First-principles data

HISS+SOC predicts that W$_3$Cr$_5$ in P4/mmm has a volume of 13.0 Å³ per atom.
rev-vdW-DF2 gives GeSi$_5$ in I$\bar{4}$m2 (-0.8% uniaxial strain parallel to [001]) a volume of 20.6 Å³ per atom.
DFT-PBEsol gives Fe$_2$Co$_3$Cu$_3$ in P$\bar{4}$m2 (-2% uniaxial strain parallel to [110]) a volume of 10.9 Å³ per atom.
hybrid DFT (HSE06) gives YZn$_8$Sc$_{15}$O$_{32}$ in R$\bar{3}$m a volume of 12.0 Å³ per atom.
Experimentally, SrCl2 (Fm-3m) has a volume of 28.23 Å³/atom (diffraction). MACE-MPA-0 (a learned potential that was trained on PBE), at its own relaxed structure and not DFT's predicts that fluorite-type SrCl2 in Fm-3m has a volume of 28.9 Å³ per atom.
hybrid DFT (HSE06) predicts that RhLiCu$_4$ in F$\bar{4}$3m has a volume of 12.9 Å³ per atom.
DFT (r2SCAN) gives Cs$_4$AgAuO in P2$_1$/m a volume of 45.3 Å³ per atom.
DFT (r2SCAN) gives a randomly substituted solid solution of Lu$_2$Ru$_{0.5}$Ti$_{1.5}$O$_7$ in Fd$\bar{3}$m a volume of 11.4 Å³ per atom.
DFT (r2SCAN) gives CsLiZnO$_2$ in C2/c a volume of 14.7 Å³ per atom.
DFT (r2SCAN) gives TlInBi$_2$S$_4$ in R$\bar{3}$m (1/1 SL) a volume of 26.8 Å³ per atom.
rev-vdW-DF2 gives Mg$_2$In$_2$Se$_3$Te$_2$ in P$\bar{3}$m1 a volume of 28.6 Å³ per atom.
rVV10 predicts that C$_2$F$_6$S in P2$_1$/m (under 2 GPa pressure) has a volume of 12.1 Å³ per atom.
r²SCAN+rVV10 gives Hg$_3$SiS$_2$F$_6$ in P$\bar{3}$m1 a volume of 17.0 Å³ per atom.
PET-OMAD-S (machine-learned potential) predicts that V$_5$Ru in Cmmm has a volume of 12.9 Å³ per atom.
DFT (r2SCAN) predicts that CaPtN in P4$_2$/mmc has a volume of 16.8 Å³ per atom.
r²SCAN+rVV10 predicts that CuSeS3 in C2 has a volume of 23.2 Å³ per atom.
DFT (r2SCAN) gives Gd$_2$Ti$_2$O$_7$ pyrochlore a volume of 12.0 Å³ per atom.
DFT (r2SCAN) gives Zr6SnBi in Amm2 a volume of 22.7 Å³ per atom.
DFT (r2SCAN) gives Sr$_2$Au$_2$PAs in P$\bar{6}$m2 (-1.2% uniaxial strain parallel to [11$\bar{2}$0]) a volume of 23.9 Å³ per atom.
DFT (r2SCAN) predicts that Hf$_2$V$_5$Ni$_3$ in P4/mmm has a volume of 14.1 Å³ per atom.
DFT (r2SCAN) predicts that CaHf$_4$N$_5$ in R$\bar{3}$m has a volume of 12.1 Å³ per atom.
r²SCAN+rVV10 gives K$_3$Tl$_2$AgBr$_6$ in C2/m a volume of 33.1 Å³ per atom.
DFT (r2SCAN) predicts that BaWO4 in P21/c has a volume of 14.8 Å³ per atom.
DFT (r2SCAN) predicts that Mg$_{16}$VAl$_{12}$ in R3m has a volume of 19.4 Å³ per atom.